Simulation summary

r²SCAN run on orthorhombic tin dioxide (SnO2) in Pbcn, no. 60 finished: calculated least direct gap = 1.95 eV; vs lab value: SnO2 (P42/mnm): band gap 3.7 eV (n-type)
HSE06 with spin-orbit coupling run on chalcopyrite magnesium silicon phosphide, on the r2SCAN structure finished: calculated least direct gap = 2.00 eV; vs lab value: band gap 2.03 eV (chalcopyrite, 298 K, pseudodirect, E perpendicular to c, photoconductivity)
HSE run on trigonal YSiBO5 in P3121, no. 152 finished: calculated least direct gap = 6.74 eV, calculated band gap with spin-orbit coupling = 6.74 eV
r²SCAN run on tetragonal Cs3IrO4 in I4/mmm, no. 139 finished: calculated least direct gap = 0.63 eV, calculated band gap with spin-orbit coupling = 0.48 eV
r²SCAN run on tetragonal CaFe2ScN3 in P-4m2, no. 115 finished: calculated least direct gap = 0.31 eV
r²SCAN run on tetragonal CaTh(AsO4)2 in I-4m2, no. 119 finished: calculated least direct gap = 4.83 eV
r2SCAN+rVV10 run on monoclinic ordered K1.5Na0.5ThSe3 in C2/m, no. 12 finished: calculated least direct gap = 2.18 eV, calculated band gap with spin-orbit coupling = 2.07 eV
r2SCANh run on orthorhombic YMn2CmO3Te2 in C222, no. 21 finished: calculated least direct gap = 2.10 eV, density = 7.33 g/cm³, energy above competing phases = 72 meV/atom
GW (G₀W₀@r2SCAN) run on CdCl2-type NiI2 in R-3m finished: calculated least direct gap = 2.35 eV, calculated band gap with spin-orbit coupling = 1.82 eV, quasiparticle weight at valence top = 0.75, quasiparticle weight at conduction bottom = 0.64; vs lab value: band gap 1.8 eV (single crystal, 100 K, photoconductivity); NiI2 (P-3m1): band gap 2.03 eV (film, 1 layer, 2 K, scanning tunnelling spectroscopy)
HSE run on cubic Ba2GdAmO6 in Fm-3m, no. 225 finished: calculated least direct gap = 3.38 eV
r2SCAN+rVV10 run on K2TlInCl6 in R3 finished: calculated least direct gap = 3.69 eV, calculated band gap with spin-orbit coupling = 3.31 eV
r2SCAN+rVV10 run on HfNAt in Pmmn finished: calculated least direct gap = 1.45 eV, calculated band gap with spin-orbit coupling = 0.99 eV, calculated least direct gap with spin-orbit coupling = 0.99 eV
HSE run on monoclinic Na2Cu2ThSe4 in C2/m, no. 12 finished: calculated least direct gap = 1.50 eV, calculated band gap with spin-orbit coupling = 1.49 eV, calculated least direct gap with spin-orbit coupling = 1.49 eV
HSE run on MnVF4 in P21/c finished: calculated least direct gap = 3.26 eV
HSE run on monoclinic GaAl2Te3 in C2/m, no. 12 finished: calculated least direct gap = 2.28 eV, density = 4.09 g/cm³, energy above competing phases = -1 meV/atom
HSE run on monoclinic Fe2VCl8 in C2/m, no. 12 finished: calculated least direct gap = 1.91 eV
GW (G₀W₀@r2SCAN) run on tetragonal barium tritelluride (BaTe3) in P-421m, no. 113 finished: calculated least direct gap = 1.74 eV, quasiparticle weight at valence top = 0.76, quasiparticle weight at conduction bottom = 0.77, calculated band gap with spin-orbit coupling = 1.56 eV, calculated least direct gap with spin-orbit coupling = 1.56 eV
mTASK run on zircon-type yttrium arsenate in I41/amd, no. 141, on the r2SCAN structure finished: calculated least direct gap = 6.47 eV
r2SCAN+rVV10 run on triclinic C10H15ClCuN2O2S in P-1, no. 2 finished: calculated least direct gap = 1.45 eV
r2SCAN+rVV10 run on orthorhombic Rb2CuVS4 in Fddd, no. 70 finished: calculated least direct gap = 1.74 eV
HSE run on orthorhombic BaSrMgAs2 in Cmc21, no. 36 finished: calculated least direct gap = 1.71 eV
GW (G₀W₀@r2SCAN) run on tetragonal Ca4BiSbO in I4mm, no. 107 finished: calculated least direct gap = 2.33 eV, quasiparticle weight at valence top = 0.78, quasiparticle weight at conduction bottom = 0.78, calculated band gap with spin-orbit coupling = 1.67 eV, calculated least direct gap with spin-orbit coupling = 1.94 eV
HSE run on monoclinic Ca2ZrMoO6 in P21/c, no. 14 finished: calculated least direct gap = 1.69 eV
HSE run on monoclinic K2Os(NO)(NO2)2Cl3 in P21/m, no. 11 finished: calculated least direct gap = 3.77 eV, calculated band gap with spin-orbit coupling = 3.60 eV, calculated least direct gap with spin-orbit coupling = 3.69 eV